Simulation summary

Formula; Space group; Case; Functional; Remark; Result; experiment
GeS2; P42/nmc; Te substituting for S, 1 in 16; r²SCAN+rVV10; -; "theoretical largest E_g near the Fermi energy 0.624 eV; theoretical energy gap between occupied and unoccupied states 0.624 eV"; undoped GeS2 (phase not stated): band gap = 3.4 eV
As₃Cd₂SbSn₂; No. 5; -; HISS; -; "theoretical largest E_g near the Fermi energy 0.401 eV; theoretical energy gap between occupied and unoccupied states 0.401 eV"; -
ilmenite-type GeO₃Zn; No. 148; -; HISS; -; "theoretical largest E_g near the Fermi energy 5.572 eV; theoretical energy gap between occupied and unoccupied states 5.572 eV"; -
Cl₆IrLiNa₂; No. 146; -; HSEsol; -; "theoretical largest E_g near the Fermi energy 3.818 eV; theoretical energy gap between occupied and unoccupied states 3.818 eV"; -
C₈Si₇Sn; No. 42; P replacing Si (site 1 of 3), 1 out of 14; HLE16; -; "theoretical largest E_g near the Fermi energy 1.954 eV; theoretical energy gap between occupied and unoccupied states 0.000 eV"; -
SrAl2As2; R-3m; -; DFT-r2SCAN; -; "theoretical largest E_g near the Fermi energy 0.393 eV; theoretical energy gap between occupied and unoccupied states 0.393 eV"; -
chalcopyrite ZnSnAs2; I-42d; -; DFT-HSE06; -; "theoretical largest E_g near the Fermi energy 0.770 eV; theoretical energy gap between occupied and unoccupied states 0.770 eV"; band gap = 0.73 eV (chalcopyrite, 300 K)
Al₂MgSe₄; No. 111; Ga replacing Al, 1 out of 8; DFT-r2SCAN; -; "theoretical largest E_g near the Fermi energy 2.455 eV; theoretical energy gap between occupied and unoccupied states 2.455 eV"; -
tetragonal BaTiO3; P4mm; Sr substituting for Ba, 1 in 8; r²SCAN+rVV10; -; "theoretical largest E_g near the Fermi energy 2.239 eV; theoretical energy gap between occupied and unoccupied states 2.239 eV"; undoped BaTiO3 (perovskite, P4mm): band gap = 3.22 eV
SbSr₂; No. 139; Ga replacing Sb, 1 out of 10; DFT-HSE06; doubtful; "theoretical largest E_g near the Fermi energy 0.349 eV; theoretical energy gap between occupied and unoccupied states 0.349 eV"; -
Ag₂CdSSe₃Sn; No. 8; Cr replacing Sn, 1 out of 4; DFT-HSE06; -; "theoretical largest E_g near the Fermi energy 0.808 eV; theoretical energy gap between occupied and unoccupied states 0.808 eV; total spin moment m_s of the cell 2 Bohr magnetons; maximum local spin moment 2.643 Bohr magnetons"; -
AgO₂Rb; No. 15; N replacing O, 1 out of 16; B3LYP; -; "theoretical largest E_g near the Fermi energy 3.074 eV; theoretical energy gap between occupied and unoccupied states 3.074 eV; total spin moment m_s of the cell 1 Bohr magnetons; maximum local spin moment 0.853 Bohr magnetons"; -
MgGaAlO4; Cm; Pb substituting for Al (6-fold site), 1 in 8; DFT-HSE06; -; "theoretical largest E_g near the Fermi energy 2.292 eV; theoretical energy gap between occupied and unoccupied states 0.971 eV; total spin moment m_s of the cell 1 Bohr magnetons; maximum local spin moment 0.200 Bohr magnetons"; -
rock-salt GaN; Fm-3m; Mo substituting for Ga, 1 in 27; DFT (LDA); doubtful: the run may have ended in a false, metastable or unconverged electronic or spin state; "theoretical largest E_g near the Fermi energy 0.582 eV; theoretical energy gap between occupied and unoccupied states 0.000 eV"; undoped GaN (hexagonal): band gap = 3.51 eV (direct, extrapolated to 0 K)
Pb₄S₆SeSn₃; No. 8; Cd replacing Pb (site 1 of 4), 1 out of 12; DFT-r2SCAN; -; "theoretical largest E_g near the Fermi energy 0.556 eV; theoretical energy gap between occupied and unoccupied states 0.556 eV"; -
Bi₂Se₂Te; -; P replacing Se (6-fold site) in a sheet, 1 out of 14; DFT-HSE06; -; "theoretical largest E_g near the Fermi energy 0.946 eV; maximum local spin moment 0.306 Bohr magnetons"; -
PtS₉SeSn₄; No. 8; Br replacing S (site 9 of 9), 5.56% Br doping; vdW-DF-cx; -; "theoretical largest E_g near the Fermi energy 1.070 eV; theoretical energy gap between occupied and unoccupied states 0.000 eV"; -
alpha-Cl₃NY₂; -; Br replacing Cl (3-fold site), 1 out of 12; DFT-HSE06; -; "theoretical largest E_g near the Fermi energy 4.838 eV; theoretical energy gap between occupied and unoccupied states 4.838 eV"; -
kesterite-type Cu₂S₄SnZn; -; Y replacing Sn, 1 out of 4; DFT-r2SCAN; -; "theoretical largest E_g near the Fermi energy 0.626 eV; theoretical energy gap between occupied and unoccupied states 0.000 eV"; -
Al₄As₂PSb; No. 38; N replacing As, 1 out of 12; r²SCANh; -; "theoretical largest E_g near the Fermi energy 1.096 eV; theoretical energy gap between occupied and unoccupied states 1.096 eV"; -
Pb₃S₄Sn; No. 38; -; DFT-HSE06; -; "theoretical largest E_g near the Fermi energy 1.317 eV; theoretical energy gap between occupied and unoccupied states 1.317 eV"; -
Cl₁₀K₄ORe₂; No. 69; Al replacing Re, 1 out of 4; DFT-HSE06; "not the ground state; doubtful"; "theoretical largest E_g near the Fermi energy 1.314 eV; theoretical energy gap between occupied and unoccupied states 1.314 eV"; -
AgCl; No. 160; Zn replacing Ag (site 1 of 4), 1 out of 16; GFN1-xTB (tight binding); -; "theoretical largest E_g near the Fermi energy 2.502 eV; theoretical energy gap between occupied and unoccupied states 0.000 eV"; undoped AgCl (Fm-3m): band gap = 3.25 eV (4.2 K, optical absorption)
Al₃AsGaP₃; No. 8; -; DFT-HSE06; -; "theoretical largest E_g near the Fermi energy 2.123 eV; theoretical energy gap between occupied and unoccupied states 2.123 eV"; -
CdRb₂S₄Zn₂; No. 12; neutral Cd vacancy, 36 atoms per supercell; DFT-r2SCAN; -; "theoretical largest E_g near the Fermi energy 2.686 eV; theoretical energy gap between occupied and unoccupied states 0.000 eV"; -
SrNb2V2O11; Cm; Sn substituting for V (site 1 of 2), 1 in 4; DFT-r2SCAN; doubtful; theoretical largest E_g near the Fermi energy 2.085 eV; undoped SrNb2V2O11 (Cm): band gap = 2.01 eV (powder, UV-vis diffuse reflectance)
CdMg₃Te₆Zn₂; No. 8; Li replacing Zn (site 1 of 2), 25% Li doping; DFT-HSE06; -; "theoretical largest E_g near the Fermi energy 2.450 eV; theoretical energy gap between occupied and unoccupied states 0.000 eV"; -
Y3ScIn4N8; Cm; -; r²SCANh; -; "theoretical largest E_g near the Fermi energy 2.059 eV; theoretical energy gap between occupied and unoccupied states 2.059 eV"; -
AlLa₃MnS₇; No. 173; Ga replacing Mn, 1 out of 4; DFT-HSE06; "not the ground state; doubtful"; theoretical largest E_g near the Fermi energy 1.560 eV; -
delafossite LaCuO2; R-3m; -; DD-RSH-CAM; -; "theoretical largest E_g near the Fermi energy 4.778 eV; theoretical energy gap between occupied and unoccupied states 4.778 eV"; -
AsGa₇InP₇; No. 8; neutral As-on-P antisite defect (site 3 of 4), 32 atoms per supercell; DFT-HSE06; -; "theoretical largest E_g near the Fermi energy 2.048 eV; theoretical energy gap between occupied and unoccupied states 2.048 eV"; -
AlGaN₄Sc₂; No. 6; neutral N vacancy (next to 1 Al, 2 Ga and 1 Sc), 32 atoms per supercell; DD-r²SCANH; -; "theoretical largest E_g near the Fermi energy 1.348 eV; theoretical energy gap between occupied and unoccupied states 0.961 eV; total spin moment m_s of the cell 1 Bohr magnetons; maximum local spin moment 0.090 Bohr magnetons"; -